tetragonal LiIn₂SbTe₂ in I4̄m2, No. 119, ε_biax = +0.75% in the (110) plane
functional: DFT (r2SCAN)
volume: 34.2 Å³ per atom

Ti3CuGa2 in Cmmm
functional: DFT (r2SCAN)
field gradient Vzz (Cu): -4.46 ×10²¹ V/m²
field gradient's asymmetry (Cu): 0.07
quadrupole coupling size (Cu): 23.7 MHz
highest NQR line (Cu): 11.9 MHz
field gradient Vzz (Ga): -6.96 ×10²¹ V/m²
field gradient's asymmetry (Ga): 0.11

monoclinic RbGeI₂Br in Cm, No. 8
functional: r2SCAN+rVV10
mean Bader charge (Rb): 0.88 e
mean Bader charge (Ge): 0.80 e
mean Bader charge (I): -0.54 e
mean Bader charge (Br): -0.61 e

monoclinic Sr₈Mn₂PtN₈ in C2/m, No. 12
functional: DFT (r2SCAN)
elastic constant (C11): 100 GPa
elastic constant (C12): 40.0 GPa
elastic constant (C13): 45.8 GPa
elastic constant (C22): 146 GPa
elastic constant (C23): 39.5 GPa
elastic constant (C33): 123 GPa

monoclinic Rb₃CeSc₂Te₆ in C2/m, No. 12
functional: r2SCAN+rVV10
energy above hull: 14 meV/atom
cohesive energy: 4.05 eV/atom
density: 4.85 g/cm³

Ni9Zn2Ge in P4/mmm
functional: DFT (r2SCAN)
electrons per atom (filled shells, Ni 3d): 8.9
band centre from the Fermi level (filled shells, Ni 3d): -1.94 eV
electrons per atom (filled shells, Zn 3d): 10
band centre from the Fermi level (filled shells, Zn 3d): -7.24 eV
electrons per atom (filled shells, Ge 4s): 1.5
band centre from the Fermi level (filled shells, Ge 4s): -9.79 eV

trigonal Nb₃C₂N(011̄2) surface in P3̄m1, No. 164
functional: DFT (r2SCAN)
surface energy: 1.42 J/m²

AgCu2SiSe4 in I-42m
functional: DFT (r2SCAN)
bulk modulus: 68 GPa

argutite (germanium dioxide), [001] axis strained uniaxially by -1%
functional: DFT-PBEsol
volume: 9.4 Å³ per atom
expt.: unstrained GeO2 (P42/mnm): volume = 9.23 Å³/atom (diffraction)

monoclinic Na₂Li₂PaSe₄ in C2/m, No. 12
functional: DFT (r2SCAN)
magnetisation: 0.053 T

monoclinic C₁₈H₆F₆N₂O₄ in P2₁/c, No. 14, S dopant on a F site, defect on 4e at 0.33, 0.02, 0.72, at the chemical potentials of the phases the host would decompose to
functional: r2SCAN+rVV10 with HSE06 band edges
remark: further charges may be stable
formation energy with Fermi level at valence band top (charge 0): 1.81 eV
formation energy with Fermi level at valence band top (charge -1): 3.64 eV

NiPt in I41/amd
functional: DFT (r2SCAN)
field gradient Vzz (Ni): -1.02 ×10²¹ V/m²
field gradient's asymmetry (Ni): 0.00
quadrupole coupling size (Ni): 3.98 MHz
highest NQR line (Ni): 1.99 MHz

TiSe3 in P21/m, electrons
functional: r2SCAN + SOC
remark: The undoped crystal's own electrons and holes change the coefficient by 10 μV/K or more up to 10¹⁹ per cm³ at 300 K, up to 10²⁰ at 600 K and up to 10²⁰ at 900 K, and the second set's often at heavier doping and lower temperature too. Those values hang on the gap, and on giving electrons and holes the same relaxation time. r2SCAN usually makes a gap too narrow. HSE06 gives these bands a gap of 0.46 eV
Seebeck coefficient at 300 K (doping 1e+18 per cm³): -183 μV/K
Seebeck coefficient at 300 K (doping 1e+19 per cm³): -348 μV/K
Seebeck coefficient at 300 K (doping 1e+20 per cm³): -222 μV/K
Seebeck coefficient at 300 K (doping 1e+21 per cm³): -67 μV/K

orthorhombic Hg₃BeSeTe₃ in Pmm2, No. 25
functional: DFT-PBEsol
lowest optical phonon at the zone centre (negative if imaginary): 20.89 cm⁻¹

orthorhombic Na₃VOS₃ in Cmc2₁, No. 36
functional: DFT (r2SCAN)
electronic permittivity: 3.83
ionic permittivity: 4.35
refractive index: 1.96
birefringence: 0.248
reflectance below the gap: 0.105
electronic polarisability: 19.5 Å³ per formula unit

rhombohedral Sc₂Co₃Pt in R3̄m, No. 166
functional: DFT (r2SCAN)
interband ε2 (0.5 eV): 40
interband ε2 (0.75 eV): 50
interband ε2 (1 eV): 54
interband ε2 (1.25 eV): 39
interband ε2 (1.5 eV): 35
interband ε2 (2 eV): 25

monoclinic Zn₂GeSiN₄ in Pm, No. 6, neutral Ge-on-Zn antisite (4-fold site), 32-site supercell, all Δμ = 0 relative to the elemental phases
functional: hybrid DFT (HSE06)
remark: doubtful: it includes the strain energy of another functional's geometry
formation energy: 2.85 eV

tetragonal S₂O₅F₂ in P4̄2₁c, No. 114
functional: r2SCAN+rVV10
lattice energy: 62.4 kJ/mol

zincblende aluminum arsenide, ε_biax = -2% in the (111) plane
functional: r2SCAN+D4
static dielectric constant: 9.9
expt.: unstrained AlAs (F-43m): static permittivity = 10.06 (300 K, derived from the measured refractive index)

tetragonal LuCoIrGe₂ in I4̄m2, No. 119, at the lattice parameters of LaCoIrGe₂
functional: DFT (r2SCAN)
lowest optical phonon at the zone centre (negative if imaginary): 60.03 cm⁻¹

trigonal Ba₃Sc₂MoO₉ in P3̄m1, No. 164, evaluated at temperature T = 600 K
functional: DFT (r2SCAN)
cubic forces at classical thermal displacements percent of harmonic: 20
four phonon percent of heat carrying phonons scattering: 15
tunnelling percent of conductivity: 26

monoclinic Y₅GeSe₅ in C2/m, No. 12
functional: r2SCAN+rVV10
colour CIELAB (L*): 56
colour CIELAB (a*): 6
colour CIELAB (b*): 0.00
colour CIELAB (C*): 6

cubic EuRuCdH₆ in F4̄3m, No. 216
functional: DFT (r2SCAN)
magnetic moment: 0.78 μB per atom

rhombohedral NaAm₃I₈ in R3̄m, No. 166
functional: r2SCAN+rVV10
theoretical whole band gap of the insulating spin: 4.00 eV

orthorhombic In₃AlP₂ in Ibam, No. 72
functional: DFT-PBEsol
density of states within about 0.4 eV of the Fermi level: 0.254 states/eV per atom

CsPbBr3 in P4/mbm, -2% uniaxial strain along [100]
functional: hybrid DFT (HSE06)
theoretical smallest direct gap: 2.497 eV
energy relative to the unstrained cell: 0.722 meV/atom
uniaxial stress, positive in tension: -0.265 GPa

monoclinic Tl₃La₂AcTe₆ in C2/m, No. 12
functional: r2SCAN+rVV10 shifted to the HSE06 gap
refractive index at long wavelengths: 2.82
electronic permittivity: 7.93
refractive index at 589 nm: 3.16
birefringence at long wavelengths: 0.005
birefringence at 589 nm: 0.024
onset of direct absorption at 1 per μm: 2.62 eV

monoclinic NiCu₃Zn₂ in C2/m, No. 12
functional: DFT (r2SCAN)
nearest neighbours (Cu–Zn): 2.51 Å
nearest neighbours (Cu–Cu): 2.52 Å
nearest neighbours (Ni–Zn): 2.52 Å

Ba4FeRe2O12 in C2/m
functional: r2SCAN+U
energy above hull: 0.0 meV/atom
density: 7.36 g/cm³
formation energy with spin-orbit coupling: -2.591 eV/atom

tetragonal MnNi₉Sn₂ in P4/mmm, No. 123
functional: DFT (r2SCAN)
remark: metallic, and in good metals electrons carry most of the heat
bulk over shear modulus: 2.13
longitudinal sound speed: 5.64 km/s
transverse sound speed: 3.03 km/s
mean sound speed: 3.38 km/s
Debye temperature: 438 K
minimum lattice thermal conductivity: 1.2 W/(m K)

orthorhombic Mn₅Co₆Ga in Cmmm, No. 65
functional: DFT (r2SCAN)
states at the Fermi level: 0.59 per eV per atom

bytízite (Cu₃SbSe₃)
functional: hybrid DFT (HSE06)
theoretical band gap: 1.32 eV
expt.: band gap = 0.95 eV (powder, 295 K, optical absorption edge)